| Formula | Space group | System | Functional | Remark | Result | lab value |
|---|---|---|---|---|---|---|
| barite-type BaCrO<sub>4</sub> | - | - | r2SCAN+U | - | net magnetic moment μ 0.0 Bohr magnetons per atom | - |
| CuRh2Se4 | Fd-3m | - | r2SCAN | - | volumetric mass density 7.11 g/cm3; energy relative to competing phases -40 meV/atom; atomization energy per atom 4.04 eV atom⁻¹; D(E<sub>F</sub>) 0.75 per eV per atom | - |
| Ti<sub>2</sub>NbMoN<sub>4</sub> | Cmmm, orthorhombic | - | PET-MAD-S 1.6 (machine-learned potential) | - | wavenumber of the lowest-lying optical phonon at the Brillouin zone centre (negative if imaginary) -252.0 1/cm | - |
| PbFeF<sub>7</sub> | P2<sub>1</sub>, monoclinic | - | r2SCAN+U | - | volumetric mass density 5.61 g/cm3; energy relative to competing phases 25 meV/atom | - |
| LiNbO3-type ZnGeO<sub>3</sub> | R3c, rhombohedral | - | r2SCAN | - | calculated VBM–CBM gap 2.2 eV | - |
| Mn<sub>3</sub>Fe<sub>6</sub>Ga<sub>3</sub>Ge<sub>2</sub> | Pmmm, orthorhombic | - | r2SCAN | the magnetic order is undecided | highest magnetic moment on any atom 3.59 Bohr magnetons; saturation magnetisation μ_0M_s 1.36 T; abs(P(E<sub>F</sub>)) 2 %; energy by which FM order is favored over the best competing order -6 meV per magnetic atom | - |
| Li<sub>4</sub>Zn<sub>4</sub>P<sub>3</sub>N | P-43m, cubic | - | PET-OMAD-S (machine-learned potential) | - | ω<sub>max</sub>(Γ) of the simulation cell 425.6 1/cm | - |
| Nb<sub>2</sub>TiVO<sub>8</sub> | Pmmm, orthorhombic | (001) in-plane biaxial strain of +1.5% | MACE-MPA-0 (machine-learned potential) | - | E<sub>strained</sub> − E<sub>unstrained</sub> 6.306 meV/atom; average of the two in-plane principal stresses (tension taken as positive) 5.646 GPa | - |
| Ba<sub>2</sub>PbHfO<sub>6</sub> | Fm-3m, cubic | - | r2SCAN | - | formation enthalpy -2.8 eV atom⁻¹ | - |
| SrGa<sub>2</sub> | Imma, orthorhombic | - | r2SCAN | - | volumetric mass density 5.37 g/cm3; energy relative to competing phases 49 meV/atom; atomization energy per atom 3.04 eV atom⁻¹; D(E<sub>F</sub>) 0.15 per eV per atom | - |
| Cs<sub>2</sub>MnV<sub>2</sub>O<sub>6</sub>Br<sub>2</sub> | Cmm2, orthorhombic | - | r2SCAN+U | - | net magnetic moment μ 0.0 Bohr magnetons per atom | - |
| cubic perovskite KMgF<sub>3</sub> | - | - | an estimate of Eu²⁺'s light (r2SCAN+U ΔSCF and a learned potential's force constants) | - | est. emission FWHM (Eu²⁺, 300 K) 137 meV | - |
| FeBe5 | F-43m | - | r2SCAN | - | shear modulus μ 122 GPa; E-modulus 280 GPa | - |
| EuMnB<sub>4</sub> | Cmmm, orthorhombic | - | r2SCAN | - | compression modulus 162 GPa | - |
| BaPb3Se4 | Pm-3m | - | PET-OMAD-S (machine-learned potential) | - | Hill-averaged shear modulus G<sub>H</sub> 21.09 GPa; isotropic Young's modulus in the Voigt–Reuss–Hill (VRH) scheme 54.82 GPa; ω<sub>max</sub>(Γ) of the simulation cell 166.8 1/cm; alloy formation enthalpy from the Fm-3m parent compounds BaSe and PbSe 17.00 meV/atom; ν<sub>H</sub> 0.300; aggregate compressional wave velocity V<sub>P</sub> 3.164 km s⁻¹ | - |
| alpha-CuGaO<sub>2</sub> | - | - | PBE | - | net magnetic moment μ 0.0 Bohr magnetons per atom | - |
| LiAuSn | P6<sub>3</sub>/mmc, hexagonal | - | PBEsol | - | cell volume per atom 19 Å³ per atom | volume = 19.01 Å³/atom (diffraction) |
| Li2VO2 | P-3m1 | - | r2SCAN | - | cell volume per atom 9 Å³ per atom | - |
| NaBiS2 | C2/c | - | r2SCAN | - | volumetric mass density 5.09 g/cm3; energy relative to competing phases 18 meV/atom; atomization energy per atom 3.18 eV atom⁻¹ | - |
| SrNb<sub>2</sub>O<sub>6</sub> | Pmc2<sub>1</sub>, orthorhombic | - | r2SCAN | - | volumetric mass density 4.94 g/cm3; atomization energy per atom 6.61 eV atom⁻¹ | SrNb2O6 (P21/c): density = 5.174 g/cm³ (from XRD lattice parameters) |
| NbRu2Zn | Fm-3m | - | r2SCAN | - | ω<sub>log</sub> (r2SCAN) 18.1 meV; defect-free London length λ<sub>L</sub> with the r2SCAN functional 48 nm; clean-limit coherence length (r2SCAN) 296 nm; superconducting gap variation over the Fermi surface (r2SCAN) 83 %; twice the first moment of the Eliashberg function α²F(ω) in r2SCAN 199 meV² | - |
| LiPdAl<sub>2</sub> | Fm-3m, cubic | - | LDA | - | cell volume per atom 13 Å³ per atom | volume = 13.81 Å³/atom (diffraction) |
| wurtzite BeS | - | - | PBEsol | - | wavenumber of the lowest-lying optical phonon at the Brillouin zone centre (negative if imaginary) 156.8 1/cm; κ<sub>l</sub>,avg (300 K) 149.7 W/(m·K); κ<sub>ph</sub>(300 K) perpendicular to the c axis 153.8 W/(m·K); κ<sub>L</sub> along the c axis at room temperature 141.4 W/(m·K); directionally averaged lattice thermal conductivity at room temperature without isotope scattering 162.7 W/(m·K) | - |
| Na<sub>2</sub>ZnTiO<sub>4</sub> | P2/c, monoclinic | - | r2SCAN | - | static ε<sub>r</sub> 35 | - |